{"formula": "amorphous La2Hf2O7", "case": "Si on Hf's site, mean over sites", "xc": "HSE", "remark": "this method failed its lab check; a learned potential made the glass", "(0/2-) transition level above the valence band [eV]": 4.50, "(0/2-) transition level below the conduction band [eV]": 0.83}
{"formula": "Bi2ZnCoO6 (bismuth zinc cobalt oxide)", "sg": "No. 146", "xc": "r2SCAN+U", "shortest Co–O distance [Å]": 1.92, "shortest Zn–O distance [Å]": 2.02, "shortest Bi–O distance [Å]": 2.25}
{"formula": "Ca3Ni2As3", "sg": "Cmcm", "xc": "r²SCAN", "ε2 at 0.5 eV excluding the intraband (Drude) term": 33, "ε2 at 0.75 eV excluding the intraband (Drude) term": 14, "ε2 at 1 eV excluding the intraband (Drude) term": 9.7, "ε2 at 1.25 eV excluding the intraband (Drude) term": 9.6, "ε2 at 1.5 eV excluding the intraband (Drude) term": 13, "ε2 at 2 eV excluding the intraband (Drude) term": 6.4}
{"formula": "Rb2PbCd2Se4 (rubidium lead cadmium selenide)", "sg": "No. 12", "xc": "r2SCAN+rVV10", "me* along b [m_0]": 0.26, "effective electron mass at 21° to the c direction [m_0]": 0.54, "effective mass of electrons at an angle of 11° to [101] [m_0]": 0.96}
{"formula": "Ba4Au3Al intermetallic", "sg": "No. 25", "xc": "r²SCAN", "hyperbolic bandwidth [eV]": 0.00, "average interband dielectric loss factor ε″ over the 800–2500 nm band": 26}
{"formula": "Cr2MnGeS6", "sg": "No. 146", "xc": "r²SCAN", "bulk modulus [GPa]": 92}
{"formula": "Sr3Pd2Sn3", "sg": "Cmcm", "xc": "r²SCAN", "Drude plasma frequency [eV]": 3.08, "r.m.s. Fermi speed [×10⁵ m/s]": 3.63, "bulk resistivity × electron mean free path [×10⁻¹⁶ Ω m²]": 21.2, "minimum plasma frequency [eV]": 2.54, "maximum plasma energy ħω_p [eV]": 3.79, "product of bulk resistivity and mean free path (ρ0λ) along the optimal axis [×10⁻¹⁶ Ω m²]": 14.5}
{"formula": "Ag3AuSe2", "sg": "I4132", "xc": "r²SCAN", "wavenumber shift per unit pressure of the highest-lying mode [cm-1/GPa]": 0.0, "mode Grüneisen parameter γ of the highest optical phonon": 0.01, "minimum phonon Gruneisen parameter with a low-frequency cutoff of 50 cm-1": -0.04, "bulk modulus B [GPa]": 57}
{"formula": "BaNi2V2O8", "sg": "R-3", "case": "at 600 K", "xc": "r2SCAN+U", "frequency at 50% cumulative lattice thermal conductivity [1/cm]": 57, "frequency at 90% cumulative lattice thermal conductivity [1/cm]": 265}
{"formula": "SrLa2Ir intermetallic", "sg": "No. 166", "xc": "r²SCAN", "ε2 at 3 eV excluding the intraband (Drude) term": 6.8, "ε2 at 5 eV excluding the intraband (Drude) term": 5.1}
{"formula": "NaLiGa2S4 (sodium lithium gallium sulfide)", "sg": "No. 82", "xc": "PBE0", "calculated direct gap Eg,dir [eV]": 4.730}
{"formula": "Sc5Ti5Sn6 intermetallic", "sg": "No. 38", "xc": "r²SCAN", "partial DOS of Sc 3d states at EF per eV and Sc atom": 0.50, "partial DOS of Ti 3d states at EF per eV and Ti atom": 0.90, "partial DOS of Sn 5s states at EF per eV and Sn atom": 0.005, "partial DOS of Sn 5p states at EF per eV and Sn atom": 0.059}
{"formula": "Al3MgNOF12", "sg": "No. 8", "xc": "HSE06+D3", "magnetization M [μB per atom]": 0.00}
{"formula": "Sc2InAlN4 (scandium indium aluminum nitride)", "sg": "No. 99", "case": "(110) surface plane, slab thickness = 8.9 Å", "xc": "HSE", "calculated band gap [eV]": 2.06}
{"formula": "chalcopyrite MgSnAs2", "sg": "I-42d", "xc": "r2SCAN + spin-orbit coupling", "remark": "The undoped crystal's own electrons and holes change the coefficient by 10 μV/K or more up to 10¹⁸ per cm³ at 900 K, and the second set's often at heavier doping and lower temperature too. Those values hang on the gap, and on giving electrons and holes the same relaxation time. r2SCAN usually makes a gap too narrow. HSE06 gives these bands a gap of 1.25 eV", "intrinsic Seebeck coefficient at 600 K [μV/K]": -569, "intrinsic Seebeck coefficient at 900 K [μV/K]": -364}
{"formula": "Pb3Mn5V2O16", "sg": "P-3m1", "xc": "r2SCAN+U", "electron effective mass mn* (density of states) [m_0]": 2.1, "conduction band effective density of states Nc at 300 K [cm⁻³]": 7.5e+19, "CB1–CB2 separation within the CBM spin channel [eV]": 0.15, "separation between the spin-up and spin-down conduction band minima [eV]": 0.65, "hole effective mass mh* [m_0]": 8.9, "mh* (DOS) [m_0]": 7.0}
{"formula": "Mg4Rh3 intermetallic", "sg": "No. 139", "xc": "r²SCAN", "Bader volume averaged over Mg sites [Å³]": 5.9, "Bader volume averaged over Rh sites [Å³]": 28.6}
{"formula": "Ba2Ru3O10 (barium ruthenium oxide)", "sg": "No. 12", "case": "evaluated at temperature T = 300 K", "xc": "r²SCAN", "third-order anharmonic force in classically sampled thermal configurations as a percent of the harmonic force": 17, "4ph percentage of the scattering rate of heat-carrying modes": 13, "wave-like tunneling share of κL in percent": 25}
{"formula": "NiCu3", "sg": "R-3m", "xc": "r²SCAN", "heat of formation [eV per atom]": 0.02}
{"formula": "SrMg5 intermetallic", "sg": "No. 191", "case": "Ca incorporated on the Sr sublattice, 1/12 substitution", "xc": "r²SCAN", "density of states N(E) averaged over approximately EF ± 0.4 eV [states/eV per atom]": 0.544}
{"formula": "CeLaLi2O2Se2", "sg": "No. 99", "xc": "r²SCAN", "heat of formation [eV per atom]": -2.66}
{"formula": "PbGa2O5", "sg": "Cmcm", "xc": "r²SCAN", "energy above hull (E_hull) [meV atom⁻¹]": 92, "cohesive energy (E_coh) [eV per atom]": 4.41, "ρ_calc [g/cm³]": 7.10, "SOC-corrected formation energy [eV per atom]": -1.544}
{"formula": "ordered Sn0.6Ge0.4", "sg": "No. 119", "case": "neutral Sn-site vacancy (site 1 of 3), 30-atom supercell, Sn-rich conditions", "xc": "PET-OMat-S (machine-learned potential)", "defect formation energy [eV]": 1.65}
{"formula": "LaNi2SnAs", "sg": "P4/nmm", "xc": "r²SCAN", "ε′(633 nm)": -1.0, "imaginary part of the dielectric function at 633 nm": 16}
{"formula": "In7GeIrO8", "sg": "F-43m", "xc": "r²SCAN", "electron Fröhlich coupling constant": 0.512, "polaron binding energy for electrons [meV]": 25, "electron polaron mass [m_0]": 0.14, "Fröhlich polaron coupling constant for holes": 3.56, "hole polaron stabilization energy [meV]": 184}
{"formula": "Mg3Zr2 intermetallic", "sg": "No. 166", "xc": "HSE", "density of states N(E) averaged over approximately EF ± 0.4 eV [states/eV per atom]": 0.527, "shear modulus (VRH average) [GPa]": 25.22, "VRH Young's modulus [GPa]": 65.70, "second-order elastic constant C11 [GPa]": 119.2, "second-order elastic constant C12 [GPa]": 32.94, "second-order elastic constant C13 [GPa]": 17.66}
{"formula": "Ru4GaAl3", "sg": "Pmmm", "xc": "r²SCAN", "unscreened Drude plasma energy [eV]": 6.97, "lowest unscreened intraband plasma energy over electric-field directions [eV]": 6.36, "lowest-energy plasmon [eV]": 2.15, "above-plasmon transparency window width [eV]": 0.00, "localised surface plasmon Q factor (−ε1/ε2) for 633 nm light": 1.2, "percentage of solar radiation absorbed by an opaque slab [%]": 31}
{"formula": "CdCuAgSiSe4", "sg": "No. 82", "case": "hole carriers", "xc": "HSE06 + spin-orbit coupling", "Seebeck coefficient (1e+18 cm⁻³ doping, 300 K) [μV/K]": 492, "Seebeck coefficient (1e+19 cm⁻³ doping, 300 K) [μV/K]": 306, "Seebeck coefficient (1e+20 cm⁻³ doping, 300 K) [μV/K]": 159, "Seebeck coefficient (1e+21 cm⁻³ doping, 300 K) [μV/K]": 80}
{"formula": "ZnCdTeSe", "sg": "No. 9", "case": "evaluated at temperature T = 300 K", "xc": "r2SCAN+rVV10", "phonon thermal conductivity (κph) [W/(m K)]": 4.9, "lattice thermal conductivity without isotope scattering [W/(m K)]": 4.9, "phonon thermal conductivity κph in grains of size 100 nm [W/(m K)]": 2.4, "lattice thermal diffusivity [mm²/s]": 3.4, "isochoric heat capacity Cv [MJ/(m³ K)]": 1.42, "heat-capacity-weighted anharmonic linewidth (% of frequency)": 1.7}
{"formula": "Mg3Ni20B6 (magnesium nickel boride)", "sg": "No. 225", "observed": "volume 10.18 Å³/atom (diffraction)", "xc": "r²SCAN", "atomic volume [Å³/atom]": 9.9}
{"formula": "AgZnGaSe3 (silver zinc gallium selenide)", "sg": "No. 8", "case": "evaluated at temperature T = 300 K", "xc": "r2SCAN+rVV10", "frequency at 50% cumulative lattice thermal conductivity [1/cm]": 33, "frequency at 90% cumulative lattice thermal conductivity [1/cm]": 96}
{"formula": "C6H23N3NiO7Se", "sg": "No. 2", "xc": "rVV10", "remark": "doubtful", "electron effective mass [m_0]": 8.83}